Q: What does r2SCAN give for orthorhombic Y4NiGe8 [Pmm2, #25]?
A: The cell volume per atom is 20.2 Å^3/atom.

Task: estimate the r2SCAN result for tetragonal Y8Ge5P [I-4, #82].
Answer: cell volume per atom 24.3 Å^3/atom

Task: estimate the r2SCAN result for orthorhombic BaSrAg4Ge2Si2 [Amm2, #38] (under biaxial strain of +4.5% in the (001) plane).
Answer: cell volume per atom 22.7 Å^3/atom

Q: What does r2SCAN give for cubic ScMgIrZn [F-43m, #216]?
A: The cell volume per atom is 16.4 Å^3/atom.

Task: estimate the HSE06 result for cubic Ba2HfTiO6 [Fm-3m, #225].
Answer: cell volume per atom 13.5 Å^3/atom

Q: What does PBEsol give for cubic Ag7Cu [Fm-3m, #225]?
A: The cell volume per atom is 16.1 Å^3/atom.

Q: What does HSE06 give for rhombohedral YPd4Cu2Si [R-3m, #166] (under biaxial strain of -0.75% in the (0001) plane)?
A: The cell volume per atom is 15.2 Å^3/atom.

Q: What does PBEsol give for cubic CuCd2 [Fm-3m, #225]?
A: The cell volume per atom is 19.5 Å^3/atom.

Q: What does r2SCAN give for hexagonal Hf3ZrNb2Al2 [P-6m2, #187]?
A: The cell volume per atom is 19.5 Å^3/atom.

Task: estimate the HSE06+D3 result for PbSiP2 [I-42d].
Answer: cell volume per atom 21.1 Å^3/atom

Task: estimate the LDA+SOC result for cubic PtPb2 [Fm-3m, #225].
Answer: cell volume per atom 24.3 Å^3/atom

Q: What does r2SCAN+U give for Na3Cu2SbO6 [C2/m]?
A: The cell volume per atom is 11.2 Å^3/atom.

Q: What does PET-OMat-S (machine-learned potential) give for TiMoCo3Pt3 [P-4m2] (-0.75% biaxial strain in the (001) plane)?
A: The cell volume per atom is 13.7 Å^3/atom.

Task: estimate the r2SCAN+rVV10 result for tetragonal MgMn4Te5 [I4/mmm, #139].
Answer: cell volume per atom 28.2 Å^3/atom

Task: estimate the r2SCAN+rVV10 result for rhombohedral LiC3O3N3H3Cl [R3m, #160].
Answer: cell volume per atom 11.2 Å^3/atom
Experiment gives LiC3O3N3H3Cl (R3m) a volume of 11.57 Å³/atom (298 K, diffraction).

Q: What does PBEsol give for orthorhombic Ir2AsPO8 [Imm2, #44] (remark: doubtful)?
A: The cell volume per atom is 9.9 Å^3/atom.

Q: What does r2SCAN give for B1 sodium hydride?
A: The cell volume per atom is 13.9 Å^3/atom.
Experiment gives it a volume of 14.53 Å³/atom (diffraction).

Q: What does r2SCAN give for trigonal Ni2Ga2Si [P-3m1, #164]?
A: The cell volume per atom is 13.0 Å^3/atom.

Q: What does r2SCAN give for orthorhombic BaAuInO4 [Pnna, #52]?
A: The cell volume per atom is 16.0 Å^3/atom.

Q: What does r2SCAN give for monoclinic SrNiAu11 [C2/m, #12]?
A: The cell volume per atom is 18.8 Å^3/atom.

Q: What does optB88-vdW give for SnGe [Pmma]?
A: The cell volume per atom is 30.3 Å^3/atom.

Task: estimate the r2SCAN result for YSiGe [P63/mmc].
Answer: cell volume per atom 20.4 Å^3/atom

Task: estimate the PBE0 result for orthorhombic CsRb2AgF4 [Imm2, #44].
Answer: cell volume per atom 22.8 Å^3/atom

Q: What does r2SCAN give for rhombohedral Zr2V3Ru [R-3m, #166]?
A: The cell volume per atom is 16.5 Å^3/atom.